layered hexagonal MgMoN2 by DFT (r2SCAN) → static relative permittivity 15.2
Cs2UO2Cl4 (space group C2/m) by DFT (r2SCAN) → static relative permittivity 6.1
Sr(NO3)2 (space group Pa-3) by DFT (r2SCAN) → static relative permittivity 5.6; vs measured: static permittivity = 5.33 (powder, 292 K, radio-frequency dielectric measurement)
CrZrTaO6 (space group P42nm) by r2SCAN+U and HSE06 → static relative permittivity 26.7
Y2CS (space group R-3m) by DFT (r2SCAN) → static relative permittivity 57.9
Ca(SCN)2 (space group C2/c) by DFT (r2SCAN) → static relative permittivity 7.5
KZn2BO3Br2 (space group R32) by DFT (r2SCAN) → static relative permittivity 4.9
RbAlSbH (space group P3m1) by DFT (r2SCAN) → static relative permittivity 9.1
LiScAuIn (space group F-43m) by DFT (PBEsol) (remark: doubtful) → static relative permittivity 25.3
PbCd3Se3S (space group Cm) by DFT (r2SCAN) → static relative permittivity 10.9
Ba3SrMg4F16 (space group Cm) by DFT (r2SCAN) → static relative permittivity 11.3
cubic Ca2Sn (space group Fm-3m) by DFT (r2SCAN) → static relative permittivity 14.9
Rb2SiSb2 (space group Ibam) by DFT (PBEsol) (remark: doubtful) → static relative permittivity 11.9
ordered Ga0.75Al0.25P0.5As0.5 (space group Pmm2), at 1 GPa by r2SCAN+D3(BJ) → static relative permittivity 11.4
ordered Ga0.75Al0.25P0.25As0.75 (space group Pmm2), +0.75% uniaxial deformation along [010] by DFT (r2SCAN) → static relative permittivity 12.2
La2Hf2O7 (lanthanum hafnium oxide) (space group C2/m) by DFT (PBEsol) → static relative permittivity 11.2; vs measured: La2Hf2O7 (amorphous): static permittivity = 18 (approximate, MBD film on Si)
ordered Mg0.25Zn0.25Cd0.5Te (space group Pm) by DFT (r2SCAN) → static relative permittivity 9.6
LaTiSiO5 (space group C2/c) by r2SCAN+U and HSE06 → static relative permittivity 17.7
ordered CsLi2As0.5Sb0.5 (space group Pmm2) by r2SCAN+D4 (remark: doubtful) → static relative permittivity 11.0
Cs3ReO5 (cesium rhenium oxide) (space group Cmcm) by DFT (r2SCAN) → static relative permittivity 10.2
YBi3Cr4O12 (yttrium bismuth chromium oxide) (space group Pm) by r2SCAN+U and HSE06 → static relative permittivity 45.1
Na2CuP4O12 (space group C2/c) by r2SCAN and HSE06 → static relative permittivity 6.1
Ba2(O2)F2 (space group C2/m) by DFT (r2SCAN) → static relative permittivity 8.6
Ca2ZnSnO5 (calcium zinc tin oxide) (space group Cmc2_1) by DFT (r2SCAN) → static relative permittivity 12.5